- Na$_2$Si$_2$Se$_5$ (Cmcm): DFT-HSE06 calculated band gap 3.50 eV
- Ti$_2$Cu$_2$In (P4/mbm), spin-paired calculation: DFT-r2SCAN calculated band gap 0.00 eV
- K$_3$Ag$_2$Cl$_5$ (Imm2): DD-RSH-CAM with spin-orbit coupling calculated band gap 6.30 eV
- BaSrPb (Pnma): DFT-HSE06 calculated band gap 0.46 eV
- AuIn$_2$Sn$_2$Sb (R3m): DFT (LDA) calculated band gap 0.00 eV
- Sr(N3)2 (I4/mmm): DFT-HSE06 calculated band gap 4.13 eV
- SiAsH (P21/m): HSE06+D3 calculated band gap 1.64 eV
- TiMoN2 (P63/mmc), at 4 GPa: DFT-r2SCAN calculated band gap 0.00 eV
- AgBaAs (P$\bar{6}$m2): MS2 calculated band gap 0.00 eV
- KMnTe$_2$ (I$\bar{4}$m2): DFT-HSE06 calculated band gap 0.00 eV
- SrZn$_2$Sb$_2$ (P$\bar{3}$m1): DFT-HSE06 calculated band gap 0.33 eV [measured: band gap = 0.27 eV (polycrystal, thermal gap from the Seebeck maximum)]
- MnFeIrO$_4$ (Imma): DFT-r2SCAN calculated band gap 0.00 eV
- LiI (Pm$\bar{3}$m): DFT-PBEsol calculated band gap 2.15 eV [measured: LiI (Fm-3m): optical gap = 5.94 eV (lowest exciton peak)]
- YP$_{12}$I$_3$ (P$\bar{1}$): DFT-HSE06 calculated band gap 1.05 eV
- ZrCu$_2$P$_2$ (P$\bar{3}$m1): DFT-r2SCAN calculated band gap 0.00 eV
- Al$_2$AsSb (P$\bar{4}$m2), under biaxial strain of +1.5% in the (001) plane, other dimensions fixed: DFT-HSE06 calculated band gap 1.30 eV
- K$_4$PdH$_4$Te (P4/mmm): DFT-HSE06 calculated band gap 2.42 eV
- tetragonal LaOF: DFT-r2SCAN calculated band gap 5.05 eV
- Rb2CuAgC4 (P-3m1): DFT-HSE06 calculated band gap 3.75 eV
- LiSrAuGe (F$\bar{4}$3m): DFT-PBE calculated band gap 0.00 eV
- Bi$_2$Si$_2$O$_7$ (P2$_1$/m): DD-r²SCANH with spin-orbit coupling calculated band gap 4.70 eV
- Rb$_2$TlGe$_3$F$_9$ (P3c1): DFT-HSE06 calculated band gap 5.08 eV
- LaGaOSe2 (Pca21): DFT-HSE06 calculated band gap 2.61 eV
- CsTcO$_4$ (Pnma): DFT-HSE06 calculated band gap 5.09 eV
- PbMg$_3$Se$_4$ (Pm$\bar{3}$m): r²SCAN+rVV10 calculated band gap 0.00 eV
- LiInGeTe4 (I-4): r²SCAN+rVV10 calculated band gap 1.19 eV
- LiAlSi2N4 (I-4): DFT-HSE06 calculated band gap 4.61 eV
- SrHgSnS$_4$ (I$\bar{4}$): DFT-r2SCAN calculated band gap 1.33 eV [measured: SrHgSnS4 (orthorhombic): band gap = 2.72 eV]
- BiCl3 (P63/m): DFT-HSE06 calculated band gap 4.01 eV
- BaGaSiH (P3m1): LAK calculated band gap 1.02 eV
- KMnH$_3$ (Pm$\bar{3}$m), cell parameters taken from RbMnH$_3$: PW91 calculated band gap 1.28 eV
- CaCuAs (P6$_3$/mmc): DFT-HSE06 calculated band gap 0.52 eV